* orthorhombic HfMnAs₂ (space group Pnnm, orthorhombic): r²SCAN V/N 20 Å3/atom
* monoclinic Rb₂TaO₃(OH) (space group Cm, monoclinic): DD-r2SCANH with spin-orbit coupling DD-r²SCANH direct–fundamental gap difference E_g,dir − E_g 0.72 eV
* rhombohedral SrTiO₃ (space group R3m, rhombohedral): r²SCAN crystallographic density D_x 5.09 g/cc, formation energy ΔE_cp relative to the most competing phases -47 meV per atom, cohesive energy 6.45 eV per atom [expt.: SrTiO3 (isometric, Pm-3m): density = 5.13 g/cm³ (single crystal)]
* triclinic Hg₂TiI₆ (space group P-1, triclinic): vdW-DF3-opt2 ΔE_f -0.5 eV per atom
* cubic Ru₂ZrSi (space group Fm-3m, cubic): r2SCAN+rVV10 net magnetic moment μ 0.0 μB/atom
* triclinic PH₂Cl₂ (space group P1, triclinic): r2SCAN+D4 V/N 19 Å3/atom
* NaCl-type CuCl: r2SCAN, of the electrons alone, at long wavelengths refractive index 2.424, birefringence 0.000 [expt.: CuCl (F-43m): refractive index = 1.93 (at 589 nm, 298 K)]
* NbO2Br2 (space group P-1): r2SCAN+D4 ΔE_f -1.9 eV per atom
* cubic Y₃PbC (space group Pm-3m, cubic): phonons alone in r2SCAN, at 300 K mean free path of conduction electrons at room temperature with the r2SCAN meta-GGA 6.7 nm
* tetragonal Hf₂Nb₄Ag (space group I4/mmm, tetragonal): linear response in PBEsol electron-phonon coupling constant λ 0.91
* Cr2H(NH2)5 (space group P1): r²SCAN max. atomic moment 2.20 μB, magnetic polarization J 0.00 T, energy of the lowest non-ferromagnetic order relative to the ferromagnetic state -134 meV per magnetic atom
* monoclinic Mn₂SbF₇ (space group Cm, monoclinic): r2SCAN+rVV10 crystallographic density D_x 4.74 g/cc, formation energy ΔE_cp relative to the most competing phases 55 meV per atom, cohesive energy 4.29 eV per atom
* trigonal Li₅Zn₂Si₂ (space group P-3m1, trigonal): r2SCAN+rVV10 net magnetic moment μ 0.0 μB/atom
* Mn2TiO4(OH)2 (space group C2/m): r2SCAN+U max. atomic moment 3.32 μB, magnetic polarization J 0.00 T, energy of the lowest non-ferromagnetic order relative to the ferromagnetic state -23.8 meV per magnetic atom
* trigonal CaZnPH (space group P3m1, trigonal): r²SCAN ΔE_f -0.8 eV per atom
* orthorhombic inverse perovskite Ca₃SiO (space group Pnma, orthorhombic): HSE V/N 21 Å3/atom [expt.: volume = 20.98 Å³/atom (diffraction)]